DFT results

zinc blende MgTe by G₀W₀@r2SCAN -> electron energy at the onset of rapid impact ionization from G0W0 7.14 eV, calculated G0W0 band gap used for the impact ionization rates 4.09 eV, onset energy of fast impact ionization for holes (G0W0) 9.7 eV, G0W0 quasiparticle lifetime of electrons 15 eV above the conduction band minimum 0.50 fs; vs expt.: band gap 3.6 eV